r2SCAN + SOC run on CsHO7S2 in P-1, holes (remark: The holes are so heavy that they may hop rather than move in bands, which the calculation assumes) finished: Seebeck coefficient at 300 K (doping 1e+18 per cm³) = 748 μV/K, Seebeck coefficient at 300 K (doping 1e+19 per cm³) = 550 μV/K, Seebeck coefficient at 300 K (doping 1e+20 per cm³) = 351 μV/K, Seebeck coefficient at 300 K (doping 1e+21 per cm³) = 152 μV/K
r2SCAN + SOC run on Al6Ge5 in R-3c (remark: The undoped crystal's own electrons and holes change the coefficient by 10 μV/K or more up to 10¹⁸ per cm³ at 600 K and up to 10¹⁹ at 900 K, and the second set's often at heavier doping and lower temperature too. Those values, of which some even have their sign reversed, hang on the gap, and on giving electrons and holes the same relaxation time. r2SCAN usually makes a gap too narrow. HSE06 gives these bands a gap of 0.78 eV) finished: undoped Seebeck coefficient (a, 600 K) = -129 μV/K, undoped Seebeck coefficient (a, 900 K) = -104 μV/K, undoped Seebeck coefficient (c, 300 K) = -985 μV/K, undoped Seebeck coefficient (c, 600 K) = -419 μV/K, undoped Seebeck coefficient (c, 900 K) = -160 μV/K
r2SCAN run on ZnGa8Al2 in C2/m finished: interband ε2 (3 eV) = 8.8, interband ε2 (5 eV) = 1.7
rev-vdW-DF2 run on As2STe2 in R-3m finished: volume = 25.6 Å³ per atom
r2SCAN + SOC run on Co3InS2Sn in R-3m (remark: The undoped crystal's own electrons and holes change the coefficient by 10 μV/K or more up to 10¹⁹ per cm³ at 300 K, up to 10²⁰ at 600 K and up to 10²¹ at 900 K, and the second set's often at heavier doping and lower temperature too. Those values hang on the gap, and on giving electrons and holes the same relaxation time. r2SCAN usually makes a gap too narrow. HSE06 gives these bands a gap of 0.62 eV) finished: undoped Seebeck coefficient with scattering by density of states (300 K) = 414 μV/K, undoped Seebeck coefficient with scattering by density of states (600 K) = 218 μV/K, undoped Seebeck coefficient with scattering by density of states (900 K) = 137 μV/K
r2SCAN run on CoIr3 in Imm2, FM configuration (remark: doubtful) finished: volume = 13.6 Å³ per atom
r2SCAN run on Al2Sn4Y3 in C2/m finished: volume = 25.5 Å³ per atom
r2SCAN+rVV10 run on CuC10N4H4S4Cl2 in P-1 finished: elastic constant (C45) = -6.7 GPa, elastic constant (C46) = 2.8 GPa, elastic constant (C56) = -0.5 GPa
r2SCAN run on Al3CaLiN4 in I4_1/a finished: distance to the next valence band = 0.00 eV
PET-OMAD-S (machine-learned potential) run on C2N2PbS2 in C2/c finished: volume = 18.4 Å³ per atom; vs experiment: volume = 18.62 Å³/atom (diffraction)
r2SCAN run on Mo3O36Sc17Tc in P1 (remark: the magnetic order is undecided) finished: largest atomic moment = 1.71 μB, magnetisation = 0.00 T, lead of parallel spins over the best other order = -1 meV per magnetic atom
r2SCAN run on AgAuSr2 in P2_1/m finished: resistivity times mean free path along worst axis = 24.3 ×10⁻¹⁶ Ω m²
r2SCAN run on Ca2Ge3Ni4P in P4mm finished: interband ε2 (0.5 eV) = 46, interband ε2 (0.75 eV) = 27, interband ε2 (1 eV) = 16, interband ε2 (1.25 eV) = 13, interband ε2 (1.5 eV) = 11, interband ε2 (2 eV) = 7.5
r2SCAN+rVV10 run on SbSc5Te5 in C2/m finished: formation energy = -1.37 eV per atom
HSE06 run on non-crystalline La–Hf–O (18.2 at.% La, 18.2 at.% Hf and 63.6 at.% O), Si_Hf center (remark: this method missed its lab check; a learned potential made the glass; only 3 of 6 sites gave a value) finished: standard deviation over sites of the vertical level above valence band (charge +1 to 0) = 0.19 eV
r2SCAN+U run on Sr2MnZrO6 in Fm-3m, (311) surface, ending in SrO (out of SrO3) over Mn, from the bulk band edges finished: surface electron affinity = 2.11 eV